Formula; Symmetry; Case; measured; Method; Remark; Result
P-4m2 AlInAs2(001) [zincblende (100)]/I-42d CdSnAs2(100) interface, coincidence cell 4; -; -; -; r2SCAN+rVV10; -; "ideal work of adhesion 2.42 J/m²; shortest interatomic distance across the interface 2.44 Å"
titanium gallium carbide Ti3GaC; Cmmm, no. 65; neutral Ti on the Ga site, 30-atom cell, from the pure elements; -; HSE06; doubtful: it includes the strain energy of another functional's geometry; ΔEf 1.23 eV
cesium vanadium arsenide Cs6VAs4; P6_3mc, no. 186; -; -; r2SCAN+rVV10; -; "average Bader charge of Cs 0.69 e; average Bader charge of V 1.19 e; average Bader charge of As -1.34 e"
chromium oxide Cr5O12; Pbcn, no. 60; -; -; r2SCAN+U; -; "average Bader charge of Cr 2.12 e; average Bader charge of O -0.88 e"
ZnSn2O5; Cmcm; interstitial Zn, in the growth that favours it most; -; r2SCAN with HSE06 band edges; further charges may be stable; formation energy with the Fermi level at midgap -1.80 eV
Ra3In2Bi4; C2/m; -; -; r2SCAN+rVV10; -; Bi 6p-band center vs. EF (occupied states) -1.91 eV
Ag8Zn16B8O31Se; Cm, no. 8; -; -; r2SCANh; -; net magnetic moment μ 0.00 Bohr magnetons per atom
dhcp Pd; -; -; Pd (Fm-3m): volume = 14.71 Å³/atom (diffraction); LDA; -; average volume per atom 14.2 A^3/atom
K2N2Cl; C2/m, no. 12; -; -; vdW-DF3-opt2; the magnetic order is undecided; "max. atomic moment 0.07 μB; saturation magnetization 0.05 T; absolute DOS spin polarization at EF 11 %; min(E_non-FM) − EFM 1 meV per magnetic atom"
intermetallic TaMo2; Cmcm, no. 63; -; -; PBEsol; without LO-TO splitting; highest Γ-point phonon frequency 248 cm-1
iron gallium sulfide FeGa2S4; I-4, no. 82; -; -; r2SCAN; -; "Vzz at the Fe nucleus -14.5 ×10²¹ V/m²; Fe quadrupolar asymmetry parameter ηQ 0.29; Vzz at the S nucleus -9.69 ×10²¹ V/m²; S quadrupolar asymmetry parameter ηQ 0.66; size of the S NMR quadrupolar coupling CQ 16.3 MHz; highest S NQR frequency 8.69 MHz"
TiAs; Fm-3m; -; TiAs (P63/mmc): band gap = 0 eV (metallic, no gap); r2SCAN; -; calculated energy gap 0.00 eV
Ti0.65V0.35O2; Pnma, no. 62; random alloy; -; r2SCAN+U; -; "average nearest-neighbor distance d(V–O) 1.94 Å; average nearest-neighbor distance d(Ti–O) 1.97 Å"
intermetallic SrCoCdGa2; P4/mmm, no. 123; -; -; LDA; -; ΔEf -0.31 eV per atom
Co2Si(P2O7)2; C2/c, no. 15; neutral O vacancy defect, O-rich; -; r2SCAN+U; -; ΔEf 4.39 eV
Ba2Fe2As4O11; I4/mcm, no. 140; -; -; r2SCAN+U shifted to the HSE06 gap; -; "lowest photon energy with direct absorption coefficient α_dir ≥ 1 μm⁻¹ 3.84 eV; calculated optical absorption onset relative to Eg 0.08 eV; lowest photon energy with direct absorption coefficient α_dir ≥ 10 μm⁻¹ 4.54 eV; α at 589 nm (direct transitions only) 0.00 per μm; photovoltaic efficiency limit of a 0.5 μm film from direct optical transitions 0.2 %"